We ran HSE06 on silver tantalate (R3̄c) and found that its computed least direct gap is 3.51 eV. We ran PBE on MgSe (P63mc) and found that its static dielectric constant is 7. We ran HSEsol on Rb₂GeSe₃ (C2/m) and found that its volume is 34 Å³ per atom. In experiments on it, the volume is 33.99 Å³/atom (diffraction). When KTi₂F₇ (Amm2) is calculated with r2SCAN+U, the density is 2.78 g/cm³ and the energy above competing phases is 25 meV/atom.